{"compound": "TiPoO₄", "space_group": "Cmc2₁, No. 36", "method": "HSEsol", "calculated smallest valence-to-conduction band separation at the same k-point [eV]": 4.28, "calculated band gap with SOC [eV]": 3.82, "crystal density [g cm⁻³]": 7.29, "energy above the lowest-energy combination of other phases [meV atom⁻¹]": 37}
{"compound": "Zn₂La₂SbAsO₂", "space_group": "P4mm, No. 99", "system": "600 K", "method": "DFT (r2SCAN)", "lattice thermal conductivity κL in the a direction [W/m·K]": 2.7, "lattice thermal conductivity κl in the b direction [W/m·K]": 2.7, "lattice thermal conductivity along the c axis [W/m·K]": 1.1}
{"compound": "Sr6CaZr(BO3)6", "space_group": "R-3", "system": "Al on Zr's site", "method": "r2SCAN with HSE06 band edges", "remark": "further charges may be stable", "(0/−) CTL above the VBM [eV]": 1.54, "(0/−) CTL below the CBM [eV]": 4.54}
{"compound": "ordered PtS₀.₈Se₁.₂", "space_group": "P3m1, No. 156", "system": "Nb_Pt (site 4 of 5), 20% Nb doping", "method": "MVS", "calculated HOMO-LUMO gap [eV]": 0.000}
{"compound": "monoclinic Te₂O₅(001) deposited on orthorhombic GdAlO₃(110)", "method": "r2SCAN+rVV10", "work of separation (WoS) [J/m²]": 2.34, "shortest distance across the interface [Å]": 1.79, "dipole potential step across the interface [eV]": 0.45}
{"compound": "Na₅PS₄F₂", "space_group": "Amm2, No. 38", "method": "DFT (r2SCAN)", "volume per atom [Å^3/atom]": 19.8}
{"compound": "zinc(II) oxide", "space_group": "Pnma, No. 62", "method": "DFT (r2SCAN)", "DOS effective mass md* of the conduction band [m_e]": 0.21, "300 K effective density of conduction-band states NC [per cm³]": 2.4e+18, "energy separation to the next conduction band [eV]": 1.98, "mh* [m_e]": 1.4, "density of states effective mass of holes [m_e]": 2.1, "300 K effective density of valence-band states NV [per cm³]": 7.4e+19, "experiment": "ZnO (wurtzite, P63mc): hole mass 0.59 m_e (single value)"}
{"compound": "NbPrNaKO₅", "space_group": "P4/nmm, No. 129", "system": "300 K", "method": "DFT (r2SCAN)", "lattice thermal conductivity κL in the a direction [W/m·K]": 3.4, "lattice thermal conductivity κl in the b direction [W/m·K]": 3.4, "lattice thermal conductivity along the c axis [W/m·K]": 2.2}
{"compound": "LiTaO3", "space_group": "Pnma", "method": "PET-OMat-S (machine-learned potential)", "volume per atom [Å^3/atom]": 10.7, "experiment": "LiTaO3 (R3c): volume 10.57 Å³/atom (293 K, diffraction)"}
{"compound": "Sb₂S₂Te", "space_group": "C2/m, No. 12", "method": "r2SCAN+D3(BJ)", "volume per atom [Å^3/atom]": 26.9}
{"compound": "TiSnPtSe6", "space_group": "P312", "system": "sheet, 2 layers", "method": "r2SCAN+rVV10", "energy of cleavage [J/m²]": 0.28}
{"compound": "Zn₁₂Au₆Ni", "space_group": "R3̄m, No. 166", "method": "DFT (r2SCAN)", "Ni 3d orbital occupancy per atom": 9.1, "Ni 3d-band center vs. EF (occupied states) [eV]": -1.84, "Au 5d orbital occupancy per atom": 9.8, "Au 5d-band center vs. EF (occupied states) [eV]": -5.02, "Zn 3d orbital occupancy per atom": 10, "Zn 3d-band center vs. EF (occupied states) [eV]": -7.76}
{"compound": "Cr₂Ag₂PS₆", "space_group": "C2/m, No. 12", "method": "DFT (r2SCAN)", "energy above the hull (EAH) [meV atom⁻¹]": 80, "cohesive energy [eV per atom]": 3.63, "crystal density [g cm⁻³]": 4.21}
{"compound": "Ca4Bi2O", "space_group": "I4/mmm", "system": "+1.2% shear strain between [001] and [100]", "method": "DFT (r2SCAN)", "hole effective mass (harmonic mean over directions) [m_e]": 0.229, "strain energy Es [meV atom⁻¹]": 0.343, "shearing stress [GPa]": 0.340}
{"compound": "GaBPSb", "space_group": "I212121", "method": "DFT-PBEsol", "remark": "without LO-TO splitting", "ω_max(Γ) [cm-1]": 626}
{"compound": "AuCuTlRbI₄", "space_group": "C2, No. 5", "system": "uniaxially strained by +0.5% along [100]", "method": "PET-OMat-S (machine-learned potential)", "volume per atom [Å^3/atom]": 43.0}
{"compound": "PdY₈Te₄Se₃", "space_group": "R3̄m, No. 166", "method": "r2SCAN+rVV10", "Y 4d partial density of states at the Fermi level per eV per Y atom": 0.65, "Pd 4d partial density of states at the Fermi level per eV per Pd atom": 0.049, "Te 5s partial density of states at the Fermi level per eV per Te atom": 0.004, "Te 5p partial density of states at the Fermi level per eV per Te atom": 0.081, "Se 4p partial density of states at the Fermi level per eV per Se atom": 0.043}
{"compound": "RuNi₂V", "space_group": "I4̄m2, No. 119", "method": "DFT (r2SCAN)", "imaginary part of the dielectric constant due to interband transitions at 3 eV": 28, "imaginary part of the dielectric constant due to interband transitions at 5 eV": 7.2}
{"compound": "HgCu₂GeS₂Te₂", "space_group": "Fmm2, No. 42", "system": "-0.8% isotropic strain within the (010) plane", "method": "r2SCAN+SOC", "volume per atom [Å^3/atom]": 23.8}
{"compound": "Tl6RuO6", "space_group": "R-3", "method": "DFT (r2SCAN)", "calculated band gap with SOC [eV]": 0.00}
{"compound": "InK₄BrCl₄", "space_group": "Cm, No. 8", "method": "PET-OMAD-S (machine-learned potential)", "volume per atom [Å^3/atom]": 31.4}
{"compound": "Tl₂GeIBrCl₂", "space_group": "I4mm, No. 107", "method": "r2SCAN+rVV10", "I 5p orbital occupancy per atom": 5.2, "mean energy of the filled iodine 5p states measured from the valence band edge [eV]": -2.32, "Br 4p orbital occupancy per atom": 5.4, "mean energy of the filled bromine 4p states measured from the valence band edge [eV]": -2.92, "Cl 3p orbital occupancy per atom": 5.4, "mean energy of the filled chlorine 3p states measured from the valence band edge [eV]": -4.07}
{"compound": "CuNi₃", "space_group": "Pmm2, No. 25", "method": "DFT (r2SCAN)", "σ_abs/V for a small spherical nanoparticle in water at λ = 400–700 nm [μm²/μm³]": 17, "σ_abs/V for a small spherical nanoparticle in water at λ = 700–1350 nm [μm²/μm³]": 3.7}
{"compound": "Si2N2O", "space_group": "Cmc21", "system": "Ag migration by the interstitial mechanism, orthorhombic, charge 0, unpaired electrons: 1", "method": "hybrid DFT (HSE06)", "E_mig along [0 0 1] [eV]": 0.47}